## rhombohedral germanium monotelluride, +2.25% shear strain between [0001] and [1-100]
HSE06 results
calculated E_gap: 0.7 eV
expt.: unstrained GeTe (distorted rock salt, R3m): band gap 0.6 eV

## ZnRhV (space group P4/nmm, no. 129), -3% biaxial strain in the (001) plane
r2SCAN+D3(BJ)-ATM results
cell volume per atom: 13 Å³/atom

## Ga₂CoMgLa (space group P4/mmm, no. 123)
r2SCAN results
worst-axis ρ0λ: 114 ×10⁻¹⁶ Ω m²

## trisodium arsenide (Na₃As) (space group P6₃/mmc, no. 194)
r2SCAN results
remark: has imaginary modes
minimum phonon frequency (negative if imaginary): -24 cm⁻¹
phonon cutoff frequency: 236 cm⁻¹
highest LO phonon frequency at Γ: 224 cm⁻¹

## AlNbZr (space group I4/mmm, no. 139)
HSE12s results
DOS within ~0.4 eV of EF: 0.695 states/eV per atom

## Li₂Na₂SSe (space group P4mm, no. 99)
RS-DDH results
calculated smallest valence-to-conduction band gap at the same k-point: 4.328 eV

## barium aluminum sulfide (BaAl₂S₄) (space group Cccm, no. 66), at 300 K
r2SCAN+rVV10 results
cutoff frequency for 50% of the phonon heat transport: 78 cm⁻¹
cutoff frequency for 90% of the phonon heat transport: 256 cm⁻¹

## PdLaSbO₆ (space group P312, no. 149), Zr substituting for La
HSE06 results
(+1/0) charge transition level above the VBM: 2.26 eV
(+1/0) charge transition level below the CBM: 1.29 eV

## FeLiRb₂As₂ (space group Ibam, no. 72)
r2SCAN+rVV10 results
As 4p PDOS per atom integrated over occupied states: 4.5
As 4p-band center vs. VBM (occupied states): -1.93 eV

## C₂₄H₃₀Cl₄N₄O₂ (space group P1̄, no. 2)
r2SCAN+rVV10 results
electron effective mass at 8° from the normal to the ac plane: 20 mₑ

## a-Al–Zn–Si–O (16 at.% Al, 15.2 at.% Zn, 9.9 at.% Si and 58.9 at.% O)
r2SCAN results
remark: a learned potential made the glass
dielectric constant κ (static): 8.024

## InAg₃ (space group I4/mmm, no. 139), +1.6% uniaxial strain along [001]
r2SCAN results
mean transverse strain ε_trans: -0.695 %